* MoO₃ (molybdic anhydride) [P31c]: DFT-r2SCAN hydrostatic piezoelectric coefficient dh 31.2 pC/N, minimum principal converse piezoelectric coefficient d with the field along the polar axis -12.5 pC/N, maximum shear-mode piezoelectric charge coefficient 73.0 pC/N, k²_max (thickness-shear mode) 58.0 %
* ordered Sc₀.₅Ga₀.₅N [R3̄m], biaxial ε∥ = +0.5%, (0001) plane: DFT-PBEsol relative change in the (0001) interplanar spacing -0.240 %
* NaMgBi [Pnma]: HSE06+D3 mean atomic volume 25.8 A^3/atom
* zinc-blende ZnS [F4̄3m], biaxial ε∥ = -2%, (001) plane: DFT-PBEsol mean atomic volume 18.8 A^3/atom; vs experimental value: unstrained ZnS (F-43m): volume 19.78 Å³/atom (diffraction)
* Li₂MgNi₃N₃ [P6̄2m]: DFT-r2SCAN total magnetic moment per atom 0.00 μ_B/atom
* TmScTeS2 [C2/m]: DFT-HSE06 (remark: 4f levels left out) calculated Eg^dir 2.40 eV
* GaAl₂P₂Sb [Cm]: PBEsol+D3 (remark: doubtful: it includes the strain energy of another functional's geometry) formation energy per atom -0.33 eV per atom
* GaAl₂P₃ [I4̄m2], +1.6% uniaxial deformation along [001]: DFT-PBEsol unit cell dimension a 3.844 Å, c 16.62 Å, density 2.929 g/cm^3, average nearest-neighbor distance 2.368 Å, minimum first-shell distance around Al 2.370 Å, first-shell Al bond distance (max.) 2.372 Å
* Rb₂MgH₂F₂ [I4/mmm]: DFT-r2SCAN total magnetic moment per atom 0.00 μ_B/atom
* Li₂Ca₃ [R3̄m]: PBE+D3 total magnetic moment per atom 0.00 μ_B/atom
* TaTiC₂ [P4/mmm]: DFT-PBEsol Debye temperature from elastic constants 719.6 K
* MnMoN₂ [P6₃/mmc]: DFT (LDA) absorption length at 30.4 nm (TDDFT) 12.3 nm, absorption length at 58.4 nm (TDDFT) 5.6 nm, reflectivity at 30.4 nm (TDDFT) 1.05 %, reflectivity at 58.4 nm (TDDFT) 20.6 %